First-principles data

Formula & Symmetry & System & Theory & Remark & Result & lab value \\
\hline
orthorhombic RuRh5Al6 & Immm & - & r2SCAN & - & elastic constant C44 127 GPa; elastic constant C55 132 GPa; elastic constant C66 126 GPa & - \\
orthorhombic Ca5LaTl6 & Cmmm & - & r2SCAN & - & ε_1 at 633 nm -9.0; ε_2 at 633 nm 11 & - \\
wolframite-type FeMoO4 & - & - & PBEsol & without LO-TO splitting & highest optical phonon frequency at Γ 730 1/cm & FeMoO4 (C2/m): highest zone-centre phonon = 926 cm⁻¹ (nanostructure, Raman) \\
Rb2Na3ReO6 & C2/m & interstitial Na & r2SCAN with HSE06 band edges & further charges may be stable & full width at half maximum of the emission band at room temperature for hole capture at charge 0 0.62 eV & - \\
trigonal MnTe2 & P-3m1 & (0001) surface & r2SCAN & - & electron work function 5.01 eV & - \\
Ca2Ir4AlGe3 & P-4m2 & - & r2SCAN & - & ε_2 at 3 eV excluding the intraband (Drude) term 11; ε_2 at 5 eV excluding the intraband (Drude) term 5.8 & - \\
monoclinic NiPtBi3 & P21/m & +1.5% uniaxial strain along [001] & LDA & - & calculated E_g 0.00 eV & - \\
Mg2CdY3Au2Ag & Amm2 & - & PBEsol & - & volume 22.1 Å³ per atom & - \\
trigonal ordered Zr0.25Ti0.75As0.5P0.5 & P3m1 & - & r2SCAN & - & elastic constant C11 220 GPa; elastic constant C12 82.1 GPa; elastic constant C13 94.6 GPa; elastic constant C33 245 GPa; elastic constant C44 128 GPa; elastic constant C14 -4.1 GPa & - \\
tetragonal CuGa3As2Te2 & P-4m2 & -0.5% biaxial strain in the (110) plane & PET-OMat-S+D3(BJ) (machine-learned potential) & - & volume 24.8 Å³ per atom & - \\
tetragonal Ca4Bi2O & I4/mmm & Sn substituting for Bi & r2SCAN+rVV10 with HSE06 band edges & - & ε(0/1−) − E_v 0.01 eV; E_c − ε(0/1−) 1.41 eV & - \\
γ-LiV2O5 & - & - & r2SCAN+U & - & electron effective mass m_e* along the b direction 9.8 mₑ; conduction-band effective mass along a 29 mₑ; conduction-band effective mass along c 37 mₑ & - \\